Crystal; Space group; Case; measured; Theory; Remark; Result
CdSnGe₂O₇; Imma; Si_Ge center (site 1 of 2), sublattice concentration 1/8; -; DFT (r2SCAN); -; "lattice constant a 6.669 Å; b 6.998 Å; lattice constant c 9.870 Å; doped-site bond distance d_avg, averaged over the 6 nearest neighbours 1.810 Å; ΔV_atom/V_atom -0.951 %"
infinite-layer LaNiO₂; -; -; a = 3.958, c = 3.363 Å (infinite-layer tetragonal, 300 K, powder XRD); RPBE; -; "lattice constant a 4.003 Å; lattice constant c 3.413 Å"
FeAu₂Rh; I4̄m2; pressurized to 4 GPa; -; DFT (r2SCAN); -; "lattice constant a 3.968 Å; lattice constant c 7.642 Å; crystallographic density Dx 15.26 g cm⁻³; average nearest-neighbor distance ⟨dNN⟩ 2.754 Å; average distance from the Au site to its 12 nearest neighbors 2.771 Å"
CoPtSi₂; Pmc2₁; -; -; DFT (r2SCAN); -; "lattice constant a 3.386 Å; b 5.912 Å; lattice constant c 5.270 Å; crystallographic density Dx 9.765 g cm⁻³; average nearest-neighbor distance ⟨dNN⟩ 2.287 Å"
TiTaV2O6; R3; Mo substituting for V (site 1 of 2), 1 in 8; -; DFT (r2SCAN); -; "lattice constant a 5.086 Å; lattice constant c 14.46 Å; doped-site bond distance d_avg, averaged over the 6 nearest neighbours 2.146 Å; ΔV_atom/V_atom -0.137 %"
TiNbCo8Al2; P3m1; -; -; DFT (r2SCAN); doubtful; "lattice constant a 4.723 Å; lattice constant c 7.647 Å"
CdAl₂O₄; Imma; ε_biax = +3% in the (001) plane; -; hybrid DFT (HSE06); -; "lattice constant a 5.969 Å; b 6.217 Å; lattice constant c 8.200 Å; crystallographic density Dx 5.029 g cm⁻³; average nearest-neighbor distance ⟨dNN⟩ 1.887 Å; shortest center-to-vertex distance in the Al coordination polyhedron 1.799 Å"
Ta4N5; I4/m; P substituting for N (4-fold site), 1 in 20; -; DFT (r2SCAN); -; "lattice constant a 6.977 Å; lattice constant c 4.266 Å; doped-site bond distance d_avg, averaged over the 4 nearest neighbours 2.306 Å; ΔV_atom/V_atom 2.878 %"